DFT results

## Li7TiSi (P3m1, No. 156)
r²SCAN results
remark: the magnetic order is undecided
net moment: 0.2 μB/atom

## Tl2HgGeSe4 (I-42m, No. 121)
derived from perturbation theory for the dielectric response (r2SCAN) results
largest principal refractive index: 3.16
mean Born charge of Tl: 2.33 e

## (2 1 1) Pd3ThSe4 surface (Pm-3n, No. 223)
r2SCAN+rVV10 results
work function: 4.7 eV

## PrMg5Pt3 (Amm2, No. 38)
r²SCAN results
lowest plasma frequency of any direction: 3.62 eV
highest plasma frequency of any direction: 4.76 eV
root-mean-square Fermi velocity: 5.70 10⁵ m/s
resistivity times mean free path: 16.9 10⁻¹⁶ Ω m²
resistivity times mean free path, along the best axis: 14.5 10⁻¹⁶ Ω m²
resistivity times mean free path, along the worst axis: 21.9 10⁻¹⁶ Ω m²

## Tl2Cu2HfSe4 (C2/m, No. 12)
r2SCAN+rVV10 results
volume: 23 Å³/atom

## (0 0 1) CsSiHS surface (P21/m, No. 11)
r2SCAN+rVV10 results
surface ionization energy: 3.4 eV

## thallium tetrathiophosphate (R3m, No. 160)
r²SCAN results
volume: 26 Å³/atom
lab value: Tl3PS4 (Pnma): volume = 26.53 Å³/atom (diffraction)

## YIrBi (F-43m, No. 216)
r²SCAN results
density: 11.02 g/cm³
energy above competing phases: 99 meV/atom
cohesive energy: 5.23 eV/atom
states at Fermi level: 0.85 per eV per atom

## BPN2 (P21, No. 4)
r²SCAN results
density: 3.08 g/cm³
energy above competing phases: 212 meV/atom
cohesive energy: 5.43 eV/atom

## vanadium aluminium carbide MAX phase
r²SCAN results
volume: 12 Å³/atom

## γ-lithium metaaluminate, neutral interstitial H (H_i), cell size N_atoms = 32
PBEsol results
largest shift of a host atom: 0.353 Å

## niobium(IV) selenide, freestanding sheet
PBEsol results
energy of formation: -0.9 eV/atom

## TiWAlC (P63mc, No. 186)
PBEsol results
remark: without LO-TO splitting
top optical phonon: 705 cm-1

## CsMgAs (P63/mmc, No. 194)
HSE06 results
calculated least direct gap: 1.34 eV

## AlO(CNO) (Pmmn, No. 59)
r2SCAN, of the electrons alone, at long wavelengths results
refractive index: 1.674
birefringence: 0.379

## RbNiO2 (I-42d)
r2SCAN+rVV10 results
density: 4.68 g/cm³
energy above competing phases: 80 meV/atom
cohesive energy: 4.15 eV/atom